DFT results

According to r2SCAN, orthorhombic Ca2VO3 [Immm] has a compression modulus of 123 GPa. At the r2SCAN+rVV10 level, monoclinic AsSe2 [P21] shows a compression modulus of 18 GPa. According to r2SCAN, monoclinic Ag5Zn2Al4 [C2/m] has a compression modulus of 95 GPa. At the r2SCAN+rVV10 level, Rb6Na4Tl13 [Im-3] shows a compression modulus of 19 GPa. At the r2SCAN+rVV10 level, orthorhombic Ti4CN [Imma] shows a compression modulus of 162 GPa. At the r2SCAN level, rhombohedral Mn3Ni3Sn2 [R3m] shows a compression modulus of 127 GPa. According to r2SCAN, tetragonal zinc aluminum selenide [I-4] has a compression modulus of 45 GPa. As measured, it has a bulk modulus of 43.7 GPa (defect chalcopyrite, second-order Birch-Murnaghan fit, high-pressure X-ray diffraction). According to MS2, rock-salt SrO [Fm-3m] has a compression modulus of 94 GPa. When it is measured, the bulk modulus is 89.28 GPa (298 K, isothermal). According to r2SCAN, trigonal YCuSeS [P3m1] has a compression modulus of 74 GPa. At the r2SCAN+rVV10 level, monoclinic La6Sb3As2P [C2/m] shows a compression modulus of 65 GPa. At the r2SCAN level, HfTi2O [Cmmm] shows a compression modulus of 161 GPa. According to r2SCAN+U, triclinic Sr2CoIrO6 [P-1] has a compression modulus of 146 GPa. According to PET-OMat-S (machine-learned potential), tetragonal LaMo5 [P4/mmm] has a compression modulus of 148 GPa. At the PBEsol level, tetragonal NaBa2SbO [P4/mmm] shows a compression modulus of 43 GPa. At the r2SCAN level, cubic bismuth orthosilicate [I-43d] shows a compression modulus of 65 GPa. At the PET-OMat-S (machine-learned potential) level, orthorhombic VWAuPt [Pmmm] shows a compression modulus of 225 GPa. According to r2SCAN, ZrSi2 [Cmcm] has a compression modulus of 131 GPa. According to PET-MAD-S 1.6 (machine-learned potential), VAu3Cu2 [P4/mmm] (remark: not the ground state) has a compression modulus of 150 GPa. At the r2SCAN level, orthorhombic MnIr3Zn2 [Cmmm] shows a compression modulus of 233 GPa. At the r2SCAN+rVV10 level, monoclinic BiAlS [C2/m] shows a compression modulus of 22 GPa. According to optB88-vdW, rocksalt europium monoxide has a compression modulus of 105 GPa. Measurements on it find a bulk modulus of 92 GPa (single crystal, 78 K, adiabatic). At the r2SCAN level, monoclinic Ni4PdPt [C2/m] shows a compression modulus of 208 GPa. At the r2SCAN level, WAlB [I41/amd] shows a compression modulus of 245 GPa. According to r2SCAN, triclinic NiSi3P2 [P1] has a compression modulus of 119 GPa. According to r2SCAN, tetragonal Zr2PtNi3In2 [P-4m2] has a compression modulus of 158 GPa. According to r2SCAN, triclinic Cu16Zn7TiSn8Se24S8 [P1] has a compression modulus of 66 GPa. At the PET-OMAD-S (machine-learned potential) level, tetragonal In2BiAs [I-42d] shows a compression modulus of 42 GPa. According to PBE0-1/3, orthorhombic Sn3Si2Ge [Imm2] has a compression modulus of 67 GPa. According to r2SCAN+rVV10, hexagonal LaPtSb [P63mc] has a compression modulus of 97 GPa. According to r2SCAN, orthorhombic YPt2Ge [Cmcm] has a compression modulus of 157 GPa. According to r2SCAN, CaFe4Al8 [I4/mmm] has a compression modulus of 102 GPa. At the r2SCAN level, orthorhombic La4Pd3Ge [Pmm2] shows a compression modulus of 68 GPa.